| Compound | Space group | System | Theory | Result | expt. |
|---|---|---|---|---|---|
| h-MgO | - | (101̄0) surface plane, t_film = 12.1 Å | RPBE | calculated minimum direct band gap 3.134 eV | bulk MgO (Fm-3m): band gap = 7.8 eV (direct) |
| AlB₂P₃ | Imm2 | - | PBEsol | polycrystalline P-wave velocity 9.598 km/s; polycrystalline transverse sound velocity 5.798 km/s; Debye temperature derived from elastic moduli 789.2 K | - |
| Ta2FePtSn2 | R3m | - | r2SCAN | net spin moment 0.00 μB per atom | - |
| Ba₂Fe₂O₅ | Pbam | - | r2SCAN | maximum local moment m_max 3.56 μB; magnetization 0.00 T; energy gain of the FM state over the most stable alternative spin configuration -351 meV per magnetic atom | BaFeO2.5 (monoclinic vacancy-ordered perovskite, P21/c): ordered moment = 3.8 μB (for Fe, 300 K, neutron powder diffraction) |
| SrYPt₂ | Cmcm | - | PBE | enthalpy of formation -0.96 eV atom⁻¹ | - |
| Ba₃SrTa₂O₉ | P3̄m1 | - | HSE06, on the structure from r²SCAN, of the electrons alone, at long wavelengths | refractive index from the HSE06 hybrid functional 1.975; HSE06 birefringence 0.053 | - |
| defect chalcopyrite ZnIn₂Se₄ | - | - | r2SCAN | volume 27.5 A^3/atom | volume = 26.60 Å³/atom (diffraction) |
| LiMnO2 | I41/amd | - | r²SCAN+U | maximum local moment m_max 3.45 μB; magnetization 0.00 T; unsigned degree of spin polarisation at EF 0.0 %; energy gain of the FM state over the most stable alternative spin configuration -10 meV per magnetic atom | LiMnO2 (Pmmn): ordered moment = 3.69 μB (for Mn, 11 K, neutron powder diffraction) |
| La₂Al | I4/mcm | - | r2SCAN | enthalpy of formation -0.26 eV atom⁻¹ | - |
| matlockite-type BiOCl | - | 2D form, 1-layer-thick film | SevenNet-0+D3(BJ) (machine-learned potential) | cleavage energy Ecl 0.42 J m-2 | - |
| ThRhIn | P6̄2m | - | PBEsol | volume 21.9 A^3/atom | - |
| TiO(SO4) | Cc | - | r²SCAN+D4 | D_calc 3.21 g/cc; energy above the lowest-energy combination of other phases 23 meV/atom | TiO(SO4) (orthorhombic, Pmn21): density = 2.96 g/cm³ |